With r2SCAN+D3(BJ), we obtain for Ti3VCN3 [R3m] (remark: doubtful: it includes the strain energy of another functional's geometry) an E_f of -1.64 eV atom⁻¹.
With r2SCAN with HSE06 band edges, we obtain for Be on the Zn site in ZnBeSe2 [I-42d] (at the defect's most favorable μ limit) a defect formation energy E^f for a mid-gap Fermi level of 0.09 eV.
With linear response in PBEsol, we obtain for Ba3Sn2N2 [P2_1/m] an electron-phonon coupling constant λ of 0.38.
Calculations on an As-for-N substitution in melt-quenched amorphous SiN (atomic ratio Si:N = 42.9:57.1) (site average, Fermi energy at the valence band edge, referenced to orthorhombic black As and N2 molecules) with r2SCAN meta-GGA (remark: the same calculation in HSE06 failed its lab check in oxides; a learned potential made the glass; a lower structure may be missing) yield a defect formation energy E_f in the +1 charge state of 4.48 eV, a defect formation energy E_f in the 0 charge state of 4.46 eV and a defect formation energy E_f in the -1 charge state of 6.92 eV.
Calculations on CaBi6O4(PO4)4 [P-1] with r2SCAN meta-GGA yield a ΔE_hull of 0.0 meV/atom, a cohesive energy of 4.88 eV atom⁻¹, a ρ of 6.89 g/cm^3 and a spin-orbit-corrected formation energy per atom of -2.003 eV atom⁻¹.
Calculations on CuZn4 [I4/m] with r2SCAN meta-GGA yield a plasma frequency of 9.08 eV, an rms electron group velocity at E_F of 12.8 ×10⁵ m/s, a ρ·λ of 8.27 ×10⁻¹⁶ Ω m², a min. plasma freq. of 9.02 eV, a maximum plasma frequency of 9.11 eV and a resistivity–mean free path product along the best axis of 8.23 ×10⁻¹⁶ Ω m².
With r2SCAN+rVV10 with HSE06 band edges, we obtain for the Mo vacancy in bulk Janus 3R-molybdenum sulfoselenide (at the defect's most favorable μ limit) (remark: further charges may be stable) a defect formation energy of the +2 charge state for E_F at the valence band edge of 5.04 eV, a defect formation energy of the +1 charge state for E_F at the valence band edge of 4.31 eV, a defect formation energy of the 0 charge state for E_F at the valence band edge of 4.23 eV, a defect formation energy of the -1 charge state for E_F at the valence band edge of 4.59 eV, a defect formation energy of the -2 charge state for E_F at the valence band edge of 5.32 eV and a defect formation energy of the -3 charge state for E_F at the valence band edge of 6.47 eV.
Calculations on Rb(H2)(SeH) [Pmc2_1] with r2SCAN+rVV10 yield a m_e*[100] of 0.76 m₀, a conduction-band effective mass along b of 1.3 m₀ and an effective electron mass in the c direction of 2.7 m₀.
With r2SCAN meta-GGA, we obtain for TiCo3Ga4 [P4/mmm] a wavenumber of the lowest-lying optical phonon at the Brillouin zone centre (negative if imaginary) of 92.64 cm-1.
With PET-OMAD-S (machine-learned potential), we obtain for Ta5Nb5Ru2 [P2/m] (superlattice with a 1 + 1 repeat) a cell volume per atom of 16.8 Å³ per atom.
Calculations on beta-silver orthovanadate with r2SCAN meta-GGA yield a V-site V_zz of 0.196 ×10²¹ V/m², an electric field gradient asymmetry η at the vanadium nucleus of 0.00, an abs(C_Q) for V of 0.246 MHz, a frequency of the uppermost V NQR line of 0.053 MHz, an O-site V_zz of 1.20 ×10²¹ V/m² and an electric field gradient asymmetry η at the oxygen nucleus of 0.03.
Calculations on YPdSi3 [P2/m] with r2SCAN meta-GGA yield a cell volume per atom of 17.8 Å³ per atom.
Calculations on GaVF4 [C2/c] with r2SCAN+U yield an elastic constant C46 of -3.3 GPa.
Calculations on Pd6Sn2Ge [P-62m] with r2SCAN meta-GGA (remark: metallic, and in good metals electrons carry most of the heat) yield a K/G of 3.55, a longitudinal wave velocity of 4.42 km/s, a v_t of 2.00 km/s, a mean acoustic wave velocity of 2.25 km/s, a θ_D of 264 K and a κ_L,min of 0.72 W/m-K.
With r2SCAN meta-GGA, we obtain for Nb2Fe3Rh [P63/mmc] a Nb-site V_zz of 1.55 ×10²¹ V/m², an electric field gradient asymmetry η at the niobium nucleus of 0.00, an abs(C_Q) for Nb of 12.0 MHz, a frequency of the uppermost Nb NQR line of 2.00 MHz, a Fe-site V_zz of 3.26 ×10²¹ V/m² and an electric field gradient asymmetry η at the iron nucleus of 0.90.
Calculations on Hf4CuAl [P4/mmm] with DFT (PBEsol) yield a density of electronic states g(E) within roughly 0.2 eV on either side of the Fermi level of 0.831 states/eV per atom.
With HSE06 hybrid DFT, we obtain for the (10-12) surface of BaHfV2O8 [P-3m1] (ending in O over O, from the bulk band edges) an E_vac − E_VBM of 8.42 eV.
With r2SCAN+rVV10, we obtain for Sc2HfPt3SnSb2 [I-4m2] a compression modulus of 136 GPa.
With DFT (PBEsol), we obtain for InGa3N4 [P-43m] (+2% uniaxial strain along [110], other dimensions held) a theoretical band gap E_g of 0.83 eV. When InGa3N4 (alloy, P63mc) is measured, the band gap is 2.55 eV (film, 105 nm, 295 K, optical transmission).
Calculations on Zr10Al3Sb3 [P-62m] with r2SCAN meta-GGA yield an unscreened Drude ħω_p of 2.46 eV, a lowest bare plasma energy over all polarisations of 2.15 eV, a lowest plasmon frequency of 16.68 eV, a solar absorptivity of the opaque material of 46 %, a luminous transmittance T_lum for a 10 nm thin film of 22 % and an energy width ΔE of the hyperbolic window of 0.00 eV.
Calculations on a S-for-Cl substitution (site 2 of 2) in rubidium chloride [R3m] (dopant: S, 7.14%) with DFT (PBEsol) yield a theoretical width of the largest electronic gap close to E_F of 3.100 eV and a theoretical ε(lowest unoccupied) − ε(highest occupied) of 0.452 eV. Measurements on undoped RbCl (rocksalt, Fm-3m) find a band gap of 8.2 eV (80 K, direct, Γ15(3/2)-Γ1 interband threshold, optical absorption).
With r2SCAN+rVV10, we obtain for L12 HfRh3 a magnetization M of 0.00 μB/atom.
Calculations on K2BaPa2O7 [I4/mmm] with HSE06 hybrid DFT yield a theoretical smallest direct gap of 5.03 eV, a theoretical band gap including spin-orbit coupling of 4.56 eV and a theoretical direct band gap with SOC of 4.56 eV.
With HSE06 hybrid DFT, we obtain for Tl3Bi2MnTe6 [C2/m] a theoretical band gap E_g of 0.00 eV.
Calculations on LaZn2AsN [Cmcm] with r2SCAN meta-GGA yield an abs(C_Q) for Zn of 20.0 MHz, a frequency of the uppermost Zn NQR line of 5.97 MHz, an As-site V_zz of -17.7 ×10²¹ V/m², an electric field gradient asymmetry η at the arsenic nucleus of 0.94, an abs(C_Q) for As of 133 MHz and a frequency of the uppermost As NQR line of 75.8 MHz.
Calculations on GaAs(100) with a LaRu2 overlayer with r2SCAN meta-GGA yield an interface energy of -1.83 J m-2.
With r2SCAN+U, we obtain for K2NaCrO4 [I-4] a Bader partial charge averaged over K sites of 0.85 e, a Bader partial charge averaged over Na sites of 0.88 e, a Bader partial charge averaged over Cr sites of 2.07 e and a Bader partial charge averaged over O sites of -1.16 e.
With DFT (PBEsol), we obtain for MgAg2ZrSe4 [I-4] (+1.2% biaxial strain in the (001) plane) a cell volume per atom of 26.7 Å³ per atom.
With r2SCAN+rVV10, we obtain for Fddd Sc2Te3(001) on R3m BaTiO3(11-20) a work of interfacial separation of 1.28 J m-2, a smallest cross-interface atomic separation of 1.91 Å and an interfacial dipole energy of 0.738 eV.
Calculations on LaNiIr [C2/m] with r2SCAN meta-GGA yield a product of resistivity and electron mean free path along the least favourable axis of 44.9 ×10⁻¹⁶ Ω m².
With DFT (PBEsol), we obtain for Fe5Ge [P-3m1] a bulk resistivity at room temperature of 26.0 μΩ cm.
Calculations on Hf3InN [Pmmm] with WC yield an E_f of -0.96 eV atom⁻¹.